Simulation summary

Task: estimate the r2SCAN+rVV10 result for the (001) surface of tetragonal Nb2AuAl3 [#123].
Answer: work function 4.99 eV

Task: estimate the HSE06 hybrid DFT result for beta-CuSCN [#186].
Answer: volume per atom 17.9 Å3/atom
In the lab, CuSCN (Pbca) shows a volume of 16.53 Å³/atom (diffraction).

Q: What does r2SCAN meta-GGA give for orthorhombic BiGa2RuO8 [#65]?
A: The bulk elastic modulus is 203 GPa.

Task: estimate the r2SCAN meta-GGA result for CoPtNi2Al4 [P4mm].
Answer: lattice parameter along the a axis 2.893 Å, c-axis lattice parameter 11.79 Å, volumetric mass density 8.064 g cm⁻³, average nearest-neighbor distance 2.497 Å and shortest nearest-neighbor distance 2.453 Å

Q: What does r2SCAN+rVV10 give for CdTe (100) covered by Fe (100)?
A: The shortest nearest-neighbor distance across the interface is 2.67 Å and the interface dipole is -1.78 eV.

Q: What does HSE06 hybrid DFT give for orthorhombic Sr2BeSb2 [#59]?
A: The calculated Eg is 0.08 eV.

Q: What does r2SCAN meta-GGA give for orthorhombic KNaP3 [#69]?
A: The average Bader volume of K is 21.3 Å³, the average Bader volume of Na is 10.4 Å³ and the average Bader volume of P is 30.4 Å³.

Q: What does r2SCAN+rVV10 give for monoclinic HgPO2I [#11]?
A: The volume per atom is 20.2 Å3/atom.

Q: What does r2SCAN with HSE06 band edges give for Zr on Y's site in BaY2Si2O7F2 [P-1] (site 2i at 0.17 0.2 0.62)?
A: The transition level ε(+1/0) measured from the VBM is 5.12 eV, the transition level ε(+1/0) measured down from the CBM is 1.81 eV, the transition level ε(0/-1) measured from the VBM is 6.14 eV and the transition level ε(0/-1) measured down from the CBM is 0.79 eV.

Task: estimate the r2SCAN meta-GGA result for rhombohedral Hf3Cr2C2N3 [#160] (same cell size and shape as Ti3Cr2C2N3).
Answer: net magnetic moment μ 0.41 μB/atom

Task: estimate the r2SCAN+U result for monoclinic Ba2CoO4 [#14].
Answer: dNN(Co–O) 1.77 Å and dNN(Ba–O) 2.60 Å

Task: estimate the HSE06 hybrid DFT result for LiTiCoGe [F-43m].
Answer: calculated smallest valence-to-conduction band separation at the same k-point 2.35 eV and bandgap calculated with spin–orbit coupling (SOC) 1.84 eV

Task: estimate the r2SCAN+rVV10 result for monoclinic TlRhCl6 [#5].
Answer: effective mass of holes at 8° to the bc-plane normal 1.2 m_e, hole effective mass mh* at 8° from [001] 1.9 m_e and mh* (∥ b) 32 m_e

Task: estimate the r2SCAN with HSE06 band edges result for the point defect V_C in α-Al4SiC4 (Wyckoff position 2b at (1/3, 2/3, 0.98), growth conditions that minimize the defect formation energy) (remark: further charges may be stable).
Answer: formation energy (EF = Eg/2) 1.07 eV

Task: estimate the r2SCAN+rVV10 result for cubic HfOSe [#198].
Answer: net magnetic moment μ 0.00 μB/atom

Task: estimate the PBEsol+DMFT result for trigonal Co2C [#162] (same cell size and shape as Co2N).
Answer: highest long-lived on-site d-electron moment in the paramagnetic (PM) phase 0.251 μB, max. instantaneous d moment 1.456 μB and quasiparticle mass enhancement 1.605

Task: estimate the r2SCAN meta-GGA result for cubic MnCu4Au [#216].
Answer: mean Bader effective charge QB of Mn 0.94 e, mean Bader effective charge QB of Cu -0.07 e and mean Bader effective charge QB of Au -0.64 e

Task: estimate the r2SCAN+rVV10 result for Sc4PtNi2Ga [R-3m].
Answer: calculated Eg 0.00 eV

Task: estimate the HSE06+D3(BJ) result for orthorhombic ordered Hf0.5Zr0.5Se5 [#38].
Answer: calculated Eg 0.00 eV

Q: What does r2SCAN meta-GGA give for cubic TaW [#221]?
A: The partial DOS of Ta 5d states at EF per eV and Ta atom is 0.53 and the partial DOS of W 5d states at EF per eV and W atom is 0.81.

Q: What does r2SCAN meta-GGA give for Bi6Cr5Se16 [P-1]?
A: The absolute local spin moment on Cr including SOC is 2.89 μB and the total spin magnetic moment with spin-orbit coupling is 14.98 μB per formula unit.

Task: estimate the r2SCAN meta-GGA result for orthorhombic ordered Ta0.75Nb0.25N [#44].
Answer: volume per atom 10.8 Å3/atom

Task: estimate the r2SCAN meta-GGA result for orthorhombic GaV2S4 [#44].
Answer: resistivity × MFP, worst axis 240 ×10⁻¹⁶ Ω m²

Q: What does r2SCAN meta-GGA give for monoclinic SrMo2O4 [#11]?
A: The volumetric mass density is 6.29 g cm⁻³, the signed distance to the hull of all other phases (positive above) is 59 meV/atom and the E_coh is 5.80 eV/atom.